Reported measurements

## CePdSi3 (I4mm, Z = 2)
Measured results
cell volume V: 180.6 Å³

## TmIr (Pm-3m, Z = 1, diffraction)
Measured results
cell volume V: 37.7 Å³

## TaN (cubic, Fm-3m, 8 atoms per cell, combustion-synthesized powder)
Measured results
cell volume V: 80.79 Å³

## Bi4Ti3O12 (orthorhombic Aurivillius, Aea2, 76 atoms per cell, ceramic, 298 K, Aba2 setting, powder XRD)
Measured results
cell volume V: 967.3 Å³

## FeTi (ordered bcc, Pm-3m, 2 atoms per cell)
Measured results
cell volume V: 26.2 Å³

## Be2C (cubic, Fm-3m, Z = 4)
Measured results
cell volume V: 81.69 Å³

## Ni2ZrAl (Cu2MnAl type, Fm-3m, 16 atoms per cell)
Measured results
cell volume V: 229.6 Å³

## C (diamond, Fd-3m, 8 atoms per cell)
Measured results
cell volume V: 45.38 Å³